First-principles data

Within HSEsol, tetragonal TlSe is found to have a calculated least direct gap of 0.96 eV, a density of 8.50 g/cm³ and an energy above competing phases of -29 meV/atom. Measurements on it find a smallest direct gap of 0.99 eV (in the basal plane, polarised optical measurement) and a density of 8.2 g/cm³ (tetragonal).
Nb₃Te₄ (P6₃/m) was studied in DFT (PBE), where its calculated band gap equals 0.00 eV. Experimentally, it has a band gap of 0 eV (Nb3Te4 type, a metal, no gap).
zinc-blende HgTe (at p = 4 GPa) was studied in SCAN, where its calculated band gap equals 0.00 eV. Experiment gives HgTe (zincblende, F-43m) at ambient pressure a band gap of 0.0 eV (298 K, zero-gap, direct).
Within PET-MAD corrected by r2SCAN, by classical dynamics, LaNbO4 (I41/amd) (temperature: 1200) is found to have a mean linear thermal expansion from 300 K to 1200 K in dynamics under a potential corrected by DFT of 4.2 10⁻⁶/K.
stannite Cu2HgGeS4 (I-42m) was studied in DFT (PBE), where its volume equals 20.5 Å³ per atom. Measurements on it find a volume of 19.84 Å³/atom (diffraction).
Within DFT (r2SCAN), Sr4InGe3 (Imm2) is found to have a lowest plasma frequency of any direction of 0.66 eV, a highest plasma frequency of any direction of 3.96 eV, a root-mean-square Fermi velocity of 5.92 10⁵ m/s, a resistivity times mean free path of 42.6 10⁻¹⁶ Ω m², a resistivity times mean free path, along the best axis of 19.2 10⁻¹⁶ Ω m² and a resistivity times mean free path, along the worst axis of 616.6 10⁻¹⁶ Ω m².
HfTaGe (I4/mmm) was studied in DFT (PBE), where its calculated band gap equals 0.00 eV.
ZnO, doped with 10^20.6 cm⁻³ Li, grown at 1300 °C with anion share 1 was studied in VASP (PBEsol with hybrid band edges), where its Fermi level at 300 K equals 0.459 eV, its log10 of the solubility per cm³ equals 21.19 and its supersaturation equals -0.107 eV.
Within DFT (PBE), CaSn₂F₆ (P1̄) is found to have a calculated band gap of 3.64 eV.
Within DFT (r2SCAN), V₂GeC MAX phase is found to have a phonon-limited resistivity at 300 K along the best direction in r2SCAN of 28.36 μΩ cm, a ratio of the highest to the lowest resistivity by direction in r2SCAN of 1.09, a phonon-limited resistivity at 77 K by Ziman's formula in r2SCAN of 2.38 μΩ cm, a rise of the phonon-limited resistivity with temperature at 300 K in r2SCAN of 0.45 % per K, a Drude lifetime of the electrons at 300 K in r2SCAN of 9.6 fs and a plasma energy in r2SCAN of 4.17 eV.
hexagonal RbMnCl₃ was studied in r2SCAN+U, where its density equals 3.08 g/cm³ and its energy above competing phases equals -7 meV/atom. Measurements on RbMnCl3 (P63/mmc) find a density of 3.09 g/cm³ (hexagonal, hexagonal BaTiO3 type, pycnometry).
Within DFT (PBEsol), Zr₃CN₂ (I4/mmm) is found to have a lowest optical phonon at the zone centre (negative if imaginary) of 176.6 cm⁻¹, a resistivity from phonons at 300 K (in the basal plane) of 11.62 μΩ cm, a resistivity from phonons at 300 K (along c) of 17.65 μΩ cm, an electron-phonon coupling constant λ of 0.477 and an electrons' mean free path at 300 K of 8.397 nm.
ZrNbN (P3m1) was studied in DFT (r2SCAN), where its elastic Debye temperature equals 514.9 K.
Within hybrid DFT (HSE06), KZn4P3 (R-3m) is found to have a calculated band gap of 1.16 eV.
β-BaP₂O₆ was studied in at 0 K, r2SCAN, where its largest clamped Pockels coefficient r equals 0.13 pm/V, its largest clamped n³r over the permittivity along the field equals 0.09 pm/V and its clamped n³r in the best direction equals 0.6 pm/V.
K₃Mn₂O₈ (R3̄m) was studied in r2SCAN+U, where its density equals 2.95 g/cm³ and its states at Fermi level equals 0.29 per eV per atom.
The (001) surface plane of BaIr₂GeSi (I4mm) (alt. termination) was studied in DFT (r2SCAN), where its surface energy equals 0.95 J/m².
Within phonons at Γ and the response to a field (r2SCAN), zinc-blende GaAs (F4̄3m) (temperature: 300, bands: hse06, carriers: electrons, doping: 19) is found to have a static permittivity, as AMSET was given it of 13.6 and a polar phonon's effective energy of 36 meV.
Tl3OBr (P63/mmc) was studied in HSE06+D3, where its volume equals 26.0 Å³ per atom.
Na₄CuO₂I₂ (Ibam) was studied in DFT (r2SCAN), where its largest atomic moment equals 0.60 μB, its magnetisation equals 0.00 T and its lead of parallel spins over the best other order equals -14.1 meV per magnetic atom.
CaZn2As2 (P-3m1) was studied in PET-MAD-S 1.6 (machine-learned potential), where its mean lattice thermal conductivity at 300 K equals 4.479 W/(m K), its lattice thermal conductivity across the c axis at 300 K equals 5.046 W/(m K), its lattice thermal conductivity along the c axis at 300 K equals 3.346 W/(m K) and its mean lattice thermal conductivity at 300 K with a single isotope of each element equals 4.529 W/(m K).
Within DFT (PBEsol), Li₃Ag (Pm3̄m) is found to have a density of 3.297 g/cm³, a mean distance to the nearest neighbour of 2.840 Å, a lattice constant a of 4.017 Å, a mean distance from Li to its 12 nearest neighbours of 2.840 Å and a mean distance from Ag to its 12 nearest neighbours of 2.840 Å.
K₂NaScO₃ (Cmme) was studied in r2SCAN+rVV10, where its volume equals 17.5 Å³ per atom.
Within r2SCAN+rVV10, TaCO₄ (Cmmm) is found to have a static dielectric constant of 18.5.
Au₃Zn (I4/mmm) was studied in DFT (r2SCAN), where its density equals 16.38 g/cm³, its energy above competing phases equals 15 meV/atom, its cohesive energy equals 3.07 eV/atom and its states at Fermi level equals 0.22 per eV per atom.
Within PBEsol+DMFT at 600 K with a fixed double counting, paramagnetic, Lu₁₀Mn₁₃C₁₈ (I4̄3m) (double counting: fixed, kelvin: 600) is found to have a paramagnet's gap by DMFT of 0.0 eV, a paramagnet's largest lasting local moment along one axis by DMFT of 3.9 μB and a largest instantaneous local moment along one axis by DMFT of 3.99 μB.
LiCo2AlO4 (Cmmm) was studied in r2SCAN+U, where its bulk modulus equals 177 GPa, its shear modulus equals 88 GPa and its Young's modulus equals 226 GPa.
Ti3TaO8 (P2/m) (on the lattice of Ti3VO8) was studied in DFT (r2SCAN), where its largest spin moment on one atom equals 0.154 μB.
rock-salt CaSe (Fm-3m) (+2.4% biaxial strain in the (001) plane, other dimensions held) was studied in SevenNet-0 (machine-learned potential), where its energy relative to the unstrained cell equals 9.638 meV/atom and its mean in-plane stress, positive in tension equals 2.276 GPa.
Within PET-OMAD-S (machine-learned potential), C40 CrSi2 (P6222) is found to have a bulk modulus of 202 GPa. Experimentally, it has a bulk modulus of 172 GPa (single crystal).
Within DFT (PBEsol), Ba3SrF8 (Pm-3m) is found to have a mean electron effective mass of 0.63 electron masses.
Within DFT (PBE), a (112̄0)-oriented slab of TaC (around 8 angstroms thick, outermost tantalum swapped out for niobium) is found to have a mean distance to the nearest neighbour of 2.155 Å, a height between the outermost atoms of 5.896 Å and a distance from a replaced site to the nearest atom of the rest of the film of 2.043 Å.